First-principles data

crystal & space group & case & theory & calculated smallest direct gap [eV] & observed \\
\hline
Y2O2Te (yttrium oxytelluride) & I4/mmm & +1.6% biaxial strain in the (110) plane & WC & 2.126 & - \\
enargite-type copper selenophosphate & - & - & DFT (r2SCAN) & 0.362 & band gap = 1.35 eV (optical band gap) \\